diamond cubic Si: calculated and measured properties

### Direct gap
| source | value | notes |
|---|---|---|
| LC-ωPBE, on the r²SCAN structure | 7.75 eV | calculated |
| GW (G0W0 from LDA) | 3.19 eV | calculated |
| GGA-PBEsol | 2.52 eV | calculated |
| r²SCAN | 2.75 eV | calculated |
| r²SCANh, on the r²SCAN structure | 3.24 eV | calculated |
| LDA | 2.54 eV | calculated |
| HSE06 | 3.32 eV | calculated |
| mBJ | 3.20 eV | calculated |
| LDA (VWN) | 2.53 eV | calculated |
| SCC-DFTB (tight binding) | 1.27 eV | calculated |
| GW (G0W0 from r²SCAN) | 3.29 eV | calculated |
| PBE0 | 3.96 eV | calculated |
| GGA-PBE | 2.56 eV | calculated |
| GW (G0W0 from PBEsol) | 3.17 eV | calculated |
| experiment | 3.4 eV | smallest direct gap, diamond, approximate |

### Volume
| source | value | notes |
|---|---|---|
| r²SCAN+D3 | 19.95 Å³/atom | calculated |
| PET-OMat-S (machine-learned potential) | 20.42 Å³/atom | calculated |
| B3LYP | 20.64 Å³/atom | calculated |
| SevenNet-0 (machine-learned potential) | 20.38 Å³/atom | calculated |
| GGA-PBE | 20.44 Å³/atom | calculated |
| PBE0 | 20.11 Å³/atom | calculated |
| r²SCAN-L | 19.98 Å³/atom | calculated |
| revPBE | 20.68 Å³/atom | calculated |
| PBEsol, at 300 K with vibrations, on the crystal relaxed again in that | 20.16 Å³/atom | calculated |
| GGA-PBEsol | 20.08 Å³/atom | calculated |
| PET-OMAD-S (machine-learned potential) | 20.05 Å³/atom | calculated |
| HSE06 | 20.13 Å³/atom | calculated |
| r²SCAN | 20.17 Å³/atom | calculated |
| LDA | 19.75 Å³/atom | calculated |
| experiment | 20.02 Å³/atom | diffraction |
| experiment | 20.02 Å³/atom | 298 K, diffraction |
| experiment | 20.02 Å³/atom | 300 K, diffraction |

### Melting point
| source | value | notes |
|---|---|---|
| r²SCAN | 1781 K | calculated |
| experiment | 1693 K | diamond |

### Pressure slope of the gap
| source | value | notes |
|---|---|---|
| r²SCAN | -18.2 meV/GPa | calculated |
| experiment | -14.1 meV/GPa | - |
| experiment | -14 meV/GPa | - |
| experiment | -14.4 meV/GPa | 298 K, indirect gap |

### LO phonon
| source | value | notes |
|---|---|---|
| PBE0 | 531 cm⁻¹ | calculated |
| GGA-PBEsol | 509 cm⁻¹ | calculated |
| HSE06 | 528 cm⁻¹ | calculated |
| LDA | 514 cm⁻¹ | calculated |
| GGA-PBE | 503 cm⁻¹ | calculated |
| PET-OMAD, harmonic, on a structure that the potential relaxed and DFT didn't | 506 cm⁻¹ | calculated |
| vdW-DF3-opt2 | 507 cm⁻¹ | calculated |
| LAK | 524 cm⁻¹ | calculated |
| r²SCAN0 | 537 cm⁻¹ | calculated |
| r²SCAN | 519 cm⁻¹ | calculated |
| RPBE | 499 cm⁻¹ | calculated |
| r²SCANh | 526 cm⁻¹ | calculated |
| AM05 | 509 cm⁻¹ | calculated |
| PBE+D3 | 517 cm⁻¹ | calculated |
| experiment | 520 cm⁻¹ | Raman scattering |
| experiment | 15.53 THz, or 518 cm⁻¹ | diamond |
| experiment | 15.5 THz, or 517 cm⁻¹ | degenerate LO and TO at zone centre |
| experiment | 63 meV, or 508 cm⁻¹ | 300 K |

### Poisson's ratio
| source | value | notes |
|---|---|---|
| B3LYP | 0.188 | calculated |
| SCAN | 0.212 | calculated |
| GGA-PBEsol | 0.231 | calculated |
| PBE0 | 0.216 | calculated |
| BEEF-vdW | 0.209 | calculated |
| GGA-PBE | 0.215 | calculated |
| Tersoff (force field) | 0.275 | calculated |
| HSE06 | 0.216 | calculated |
| LDA | 0.225 | calculated |
| r²SCAN+D3 | 0.214 | calculated |
| r²SCAN | 0.213 | calculated |
| r²SCAN+rVV10 | 0.219 | calculated |
| revPBE | 0.209 | calculated |
| r²SCAN+D4 | 0.216 | calculated |
| experiment | 0.28 | 298 K |
| experiment | 0.22 | diamond, single crystal |
| experiment | 0.279 | - |
| experiment | 0.27 | 298 K |

### Hole mobility at 300 K
| source | value | notes |
|---|---|---|
| PBEsol on HSE06 bands + spin-orbit coupling | 553.4 cm²/(V s) | calculated |
| experiment | 480 cm²/(V s) | approximate |
| experiment | 500 cm²/(V s) | low-field |
| experiment | 0.047 m²/(V s), or 470 cm²/(V s) | 300 K, undoped |
| experiment | 505 cm²/(V s) | diamond, 300 K |

### Static dielectric constant
| source | value | notes |
|---|---|---|
| GGA-PBEsol | 13.3 | calculated |
| r²SCANh | 11.1 | calculated |
| PBE+D3 | 12.9 | calculated |
| RPBE | 12.8 | calculated |
| GGA-PBE | 12.99 | calculated |
| HSEsol | 11.3 | calculated |
| r²SCAN0 | 10.6 | calculated |
| revPBE | 12.8 | calculated |
| HSE06+D3 | 11.1 | calculated |
| r²SCAN | 11.7 | calculated |
| LDA | 13.3 | calculated |
| PBE0 | 10.9 | calculated |
| r²SCAN+rVV10 | 11.7 | calculated |
| HSE06 | 11.2 | calculated |
| experiment | 12 | 298 K |
| experiment | 11.7 | cubic, 298 K |

### Heat capacity at 300 K
| source | value | notes |
|---|---|---|
| r²SCAN | 19.8 J/(K mol Si) | calculated |
| r²SCAN, quasi-harmonic to first order, at constant pressure, with the electrons' part, if any | 19.8 J/(K mol Si) | calculated |
| GGA-PBE | 20.08 J/(K mol Si) | calculated |
| GGA-PBEsol | 19.98 J/(K mol Si) | calculated |
| PET-OMAD-S (machine-learned potential) | 20.1 J/(K mol Si) | calculated |
| LDA | 19.91 J/(K mol Si) | calculated |
| experiment | 19 J/(mol K) | heat capacity, 293 K |
| experiment | 19.7 J/(mol K) | heat capacity, fcc, 293 K |
| experiment | 20 J/(mol K) | heat capacity, diamond, 300 K |
| experiment | 19.5 J/(mol K) | heat capacity, diamond cubic |

### Cohesive energy
| source | value | notes |
|---|---|---|
| GGA-PBE | 4.56 eV/atom | calculated |
| r²SCAN+rVV10 | 4.82 eV/atom | calculated |
| r²SCAN | 4.67 eV/atom | calculated |
| diffusion Monte Carlo on cohesion (with LDA's fixed nodes) | 4.64 eV/atom | calculated |
| AFQMC on cohesion (with the RPA's size correction) | 4.758 eV/atom | calculated |
| AFQMC | 4.748 eV/atom | calculated |
| the RPA on formation and cohesion (on r²SCAN's orbitals) | 4.46 eV/atom | calculated |
| experiment | 4.63 eV per atom | 0 K |
| experiment | 450 kJ/mol, or 4.66 eV per atom | enthalpy of sublimation |
| experiment | 456 kJ/mol, or 4.73 eV per atom | diamond |